Mg3Nb2O8 [C2/m, no. 12] / BLYP / volume 12.5 Å³ per atom
Ta3MnB3 [Cmcm, no. 63] / r²SCAN / volume 11.3 Å³ per atom
Cd2GeSiN4 [I-42m, no. 121] / r²SCAN / volume 12.4 Å³ per atom
δ-tantalum mononitride / revTPSS / volume 10.6 Å³ per atom [experimental value: TaN (P6/mmm): volume = 11.28 Å³/atom (diffraction)]
SrYIn2 [P4/mmm, no. 123] / r²SCAN / volume 29.4 Å³ per atom
SnVS3Se [P3m1, no. 156] / DFT-LDA / volume 18.5 Å³ per atom
Ba6Sr3Pb3Cu6Sn6Sb2S32 [R3] / HSE / volume 25.8 Å³ per atom
W4BC [P2/c, no. 13], -1.5% biaxial strain in the (100) plane / GGA-PBEsol / volume 12.4 Å³ per atom
HfPtS4 [I41md, no. 109] / r²SCAN / volume 20.5 Å³ per atom
CaIrO3 [R-3] / r²SCAN / volume 12.6 Å³ per atom [experimental value: CaIrO3 (Cmcm): volume = 11.34 Å³/atom (diffraction)]
Sc6ZnSn2 [P-62m, no. 189] / r²SCAN / volume 23.0 Å³ per atom
Y4N3Br [R-3m] / r2SCAN+rVV10 / volume 17.0 Å³ per atom
Ta5Mn [Cmmm], -1.5% biaxial strain in the (001) plane / GGA-PBEsol / volume 16.2 Å³ per atom
distrontium iridium tetroxide [I4/mmm, no. 139] / r²SCAN / volume 13.8 Å³ per atom [experimental value: Sr2IrO4 (I41/acd): volume = 13.89 Å³/atom (diffraction)]
τ-Ni20Al3B6 / r²SCAN / volume 9.6 Å³ per atom
ZrFe [Pm-3m, no. 221] / r²SCAN / volume 16.2 Å³ per atom
Pd2Cd [P63/mmc, no. 194] / r2SCAN-L / volume 16.9 Å³ per atom
Ta5WN6 [P-6, no. 174] / GGA-PBEsol / volume 11.1 Å³ per atom
NbVN2 [Pmm2, no. 25], 2 + 2 superlattice / GGA-PBEsol / volume 9.5 Å³ per atom
TiAs [P63/mmc], at 2.5 GPa / PET-MAD-S 1.6 (machine-learned potential) / volume 16.9 Å³ per atom
C26H16O2 [P21/c, no. 14], +3% biaxial strain in the (010) plane / r2SCAN+D3(BJ)-ATM / volume 10.1 Å³ per atom [experimental value: unstrained C26H16O2 (P21/c): volume = 10.26 Å³/atom (296 K, diffraction)]
SrPb2Br6·5H2O [C2/c, no. 15] / r²SCAN / volume 16.7 Å³ per atom
Sr2Pb2DyCu3O8 [P4/mmm] / r2SCAN+U / volume 14.3 Å³ per atom
Cs3Co2Cl8 [R-3m, no. 166] / r2SCAN+U+rVV10 / volume 31.5 Å³ per atom